| crystal | space group | theory | result | measured |
|---|---|---|---|---|
| Tl2AlCr2S6 | C2/m | DFT-r2SCAN | Js 0.27 T; spin polarization at the Fermi level 60 % | - |
| RbPaVO5 | C2/c | DFT-r2SCAN | Js 0.085 T | - |
| Y₄ZrRh₃ | I4/mcm | DFT-r2SCAN | Js 0.034 T; spin polarization at the Fermi level 10 % | - |
| LuFe₂Si₂ | I4/mmm | DFT-r2SCAN | Js 0.77 T; spin polarization at the Fermi level 4 % | - |
| Yb₂O₂(CN₂) | P3̄m1 | DFT-r2SCAN | Js 0.25 T | - |
| CrPt₆Sn | P4/mmm | DFT-r2SCAN | Js 0.30 T; spin polarization at the Fermi level 48 % | - |
| NaAg₂CuF₆ | P2₁/c | r2SCAN+U | Js 0.18 T | - |
| MnInSn2Se5 | Cmc21 | r2SCAN+rVV10 | Js 0.20 T; spin polarization at the Fermi level 87 % | - |
| Gd2Pt | Pnma | DFT-r2SCAN | Js 2.30 T; spin polarization at the Fermi level -15 % | - |
| Cs₂PaI₂Br₄ | C2/m | r2SCAN+rVV10 | Js 0.032 T | - |
| KNaNpO₃ | P2₁/m | r2SCAN+U | Js 0.35 T | - |
| Sc₂TiCo₅B₂ | P4/mbm | DFT-r2SCAN | Js 0.024 T; spin polarization at the Fermi level -1 % | - |
| CoPd₄ | I4/mmm | DFT-r2SCAN | Js 0.52 T; spin polarization at the Fermi level -58 % | - |
| GdNb₆Cl₁₈ | R3̄ | r2SCAN+rVV10 | Js 0.15 T | - |
| CaLaOsO₆ | P312 | DFT-r2SCAN | Js 0.089 T; spin polarization at the Fermi level 100 % | - |
| U₃Sb₄ | I4̄3d | r2SCAN+rVV10 | Js 0.14 T; spin polarization at the Fermi level 5 % | saturation moment per atom 0.669 μB (Th3P4 type) |
| YScMg4 | F-43m | DFT-r2SCAN | Js 0.069 T; spin polarization at the Fermi level 42 % | - |
| Fe₂Ni₃ | C2/m | DFT-r2SCAN | Js 1.67 T; spin polarization at the Fermi level -59 % | Fe0.4Ni0.6 (alloy, Fm-3m): saturation moment per atom 1.5 μB (magnetisation) |
| YCo₁₂ | I4/mmm | DFT-r2SCAN | Js 1.55 T; spin polarization at the Fermi level -63 % | - |
| ScTi₂Mn₉ | R3̄m | DFT-r2SCAN | Js 0.43 T; spin polarization at the Fermi level 37 % | - |
| Sr₆TiIr₂O₁₂ | C2/m | DFT-r2SCAN | Js 0.081 T; spin polarization at the Fermi level -100 % | - |
| AcRhPuO6 | P312 | r2SCAN+U | Js 0.17 T | - |
| TiV₃ | Fm3̄m | DFT-r2SCAN | Js 0.17 T; spin polarization at the Fermi level -3 % | - |
| FeCo₇ | Fmmm | DFT-r2SCAN | Js 2.07 T; spin polarization at the Fermi level -57 % | - |
| Cu₃Mn₅Cl₁₆ | Cm | r2SCAN+U | Js 0.087 T | - |
| CoMn₂O₄ | P4₁ | r2SCAN+U | Js 0.77 T | CoMn2O4 (spinel): saturation moment per atom 0.014 μB (4 K) |
| Rb₃PbPu₃Se₈ | R3̄m | r2SCAN+rVV10 | Js 0.31 T; spin polarization at the Fermi level 100 % | - |
| MgCr₂O₆ | Amm2 | r2SCAN+U | Js 0.18 T | - |
| Ti5Rh4Ir | P4/mmm | DFT-r2SCAN | Js 0.081 T; spin polarization at the Fermi level -1 % | - |
| K2LaCdF8 | Pmmm | DFT-r2SCAN | Js 0.059 T | - |
| Sr₃SnRuO₇ | I4mm | DFT-r2SCAN | Js 0.15 T; spin polarization at the Fermi level -93 % | - |
| Y₆SnSi₂ | Immm | DFT-r2SCAN | Js 0.009 T; spin polarization at the Fermi level -9 % | - |